First-principles data

Q: What does r2SCAN meta-GGA give for Ru2CrGe (space group P4/mmm, no. 123)?
A: The Ru-4d N(EF) per eV per Ru atom is 0.25, the Cr-3d N(EF) per eV per Cr atom is 0.52, the Ge-4s N(EF) per eV per Ge atom is 0.016 and the Ge-4p N(EF) per eV per Ge atom is 0.018.

Task: estimate the r2SCAN meta-GGA result for BaCdPH (space group P63mc, no. 186).
Answer: lowest zone-center optical phonon frequency (negative if imaginary) 60.42 cm^-1, mean clamped-ion dielectric constant 7.597 and zero-frequency electronic refractive index (directional average) 2.756

Q: What does r2SCAN meta-GGA give for Y2OsO6 (space group P42/mnm) (remark: the magnetic order is undecided)?
A: The maximum local moment m_max is 0.92 μB, the saturation magnetization is 0.19 T and the energetic preference for ferromagnetism over the lowest-lying alternative ordering is 0.0 meV per magnetic atom.

Task: estimate the r2SCAN meta-GGA result for VRh2Pt4 (space group C2/m, no. 12).
Answer: zz component of the V electric-field-gradient tensor in its principal axis system 0.64 ×10²¹ V/m², EFG asymmetry parameter η at the V site 0.44, abs(CQ) for V 0.811 MHz, highest ν_NQR(V) 0.170 MHz, zz component of the Rh electric-field-gradient tensor in its principal axis system -1.77 ×10²¹ V/m² and EFG asymmetry parameter η at the Rh site 0.39

Task: estimate the r2SCAN meta-GGA result for YGa5Al (space group P4/mmm, no. 123).
Answer: absorption cross section per unit volume of a small sphere in water from 400 to 700 nm 11 μm²/μm³ and absorption cross section per unit volume of a small sphere in water from 700 to 1350 nm 2.2 μm²/μm³

Q: What does r2SCAN+rVV10 with dielectric-dependent hybrid r2SCAN band edges give for an I-42d ZnSnAs2(110)/P-4m2 InGaP2(112) [zincblende (110)] stack, lattice match 3 (remark: not checked against measurements)?
A: The Ev(ZnSnAs2) - Ev(InGaP2) is 0.51 eV and the Ec(ZnSnAs2) - Ec(InGaP2) is -0.76 eV.

Q: What does r2SCAN meta-GGA give for Ca2Ni5B4 (space group C2/m, no. 12)?
A: The B0 is 139 GPa.

Task: estimate the r2SCAN+rVV10 result for a Fm-3m Na2S(111)/F-43m InSb(111)A junction, lattice match 2.
Answer: work of interfacial separation 0.709 J/m2, shortest nearest-neighbor distance across the interface 2.73 Å and potential step due to the interface dipole -1.82 eV

Task: estimate the SCAN+rVV10 result for TiAuZnIn (space group F-43m, no. 216).
Answer: DOS within ~0.2 eV of EF 0.672 states/eV per atom and average Fermi velocity 2.984 10⁵ m/s

Task: estimate the r2SCAN meta-GGA result for Ba2CaAu4Ga3 (space group P-4m2, no. 115).
Answer: spectral extent of optical hyperbolicity 0.00 eV and absorptive part ε2 of the interband dielectric function averaged from 800 to 2500 nm 39

Task: estimate the r2SCAN meta-GGA result for Cs2Se2S (space group Pmc21, no. 26).
Answer: theoretical energy band gap 1.1 eV

Task: estimate the r2SCAN meta-GGA result for Gd2Si2O7 (space group P41212) (remark: without LO-TO splitting).
Answer: top zone-centre optical mode 1025 cm^-1

Task: estimate the r2SCAN+rVV10 and r2SCAN result for Ga2Te2Se (space group Cc).
Answer: αe 0.366, conduction-band polaron binding energy 7.6 meV, electron-polaron mass m_pol 0.20 m_0, Fröhlich polaron coupling constant for holes 0.765, polaron binding energy Ep (holes) 16 meV and hole polaron effective mass 0.86 m_0

Q: What does r2SCAN meta-GGA give for Sc4Zr2Sn3N3 (space group C2/c, no. 15)?
A: The Sc-3d N(EF) per eV per Sc atom is 0.38, the Zr-4d N(EF) per eV per Zr atom is 0.63, the Sn-5s N(EF) per eV per Sn atom is 0.025, the Sn-5p N(EF) per eV per Sn atom is 0.24 and the N-2p N(EF) per eV per N atom is 0.046.

Task: estimate the r2SCAN+rVV10 result for Sb2C4O5F12 (space group C2/c).
Answer: mean atomic volume 14 Å^3/atom
In the lab, Sb2C4O5F12 (C2/c) shows a volume of 14.76 Å³/atom (diffraction).

Task: estimate the HSE06 hybrid DFT result for TlPmGeCl6 (space group P-31c, no. 163) (remark: 4f levels left out).
Answer: theoretical min. direct gap 4.65 eV, theoretical band gap with SOC 4.24 eV and theoretical lowest direct bandgap including spin-orbit interaction 4.29 eV

Q: What does r2SCAN meta-GGA give for FeB-type titanium monosilicide (space group Pnma, no. 62)?
A: The real permittivity ε′ at 633 nm is 1.7 and the imaginary part of the dielectric function at 633 nm is 19.

Q: What does r2SCAN meta-GGA give for zinc orthoborate (space group P-1, no. 2)?
A: The αe is 2.09, the conduction-band polaron binding energy is 127 meV, the electron-polaron mass m_pol is 0.67 m_0 and the effective LO phonon energy ħω_LO is 59 meV.

Q: What does r2SCAN meta-GGA give for InSb(P2O7)2 (space group Pna21, no. 33)?
A: The abs(CQ) for Sb is 45.5 MHz and the highest ν_NQR(Sb) is 13.4 MHz.

Q: What does PET-OMat-S (machine-learned potential) give for LiScC (space group F-43m, no. 216)?
A: The lowest zone-center optical phonon frequency (negative if imaginary) is 438.9 cm^-1.

Task: estimate the r2SCAN meta-GGA result for LaYMg2 (space group P4/mmm).
Answer: plasma energy 2.63 eV, square root of the mean-square Fermi velocity 2.99 ×10⁵ m/s, product of resistivity and mean free path 23.5 ×10⁻¹⁶ Ω m², minimum plasma frequency 2.58 eV, largest principal plasma frequency 2.72 eV and best-axis ρλ 19.7 ×10⁻¹⁶ Ω m²

Q: What does r2SCAN with HSE06 band edges give for Ta on Mo's site in Ag2Mo2O7 (space group P-1) (site 2i at 0.24 0.73 0.04, in equilibrium with the phases into which the crystal would decompose)?
A: The E_f(q = +1, EF = E_VBM) is 1.88 eV, the E_f(q = 0, EF = E_VBM) is 1.42 eV and the E_f(q = -1, EF = E_VBM) is 2.40 eV.

Task: estimate the r2SCAN meta-GGA result for YbPdPtPb (space group P4/mmm, no. 123) (SL with (m, n) = (3, 3)) (remark: doubtful: two programs disagree under PBEsol).
Answer: DOS within ~0.4 eV of EF 0.459 states/eV per atom

Task: estimate the r2SCAN+rVV10 result for Cs2YAgAt6 (space group Fm-3m, no. 225).
Answer: first-neighbor distance r(Ag–At) 3.05 Å, first-neighbor distance r(Y–At) 3.09 Å and first-neighbor distance r(Cs–At) 4.34 Å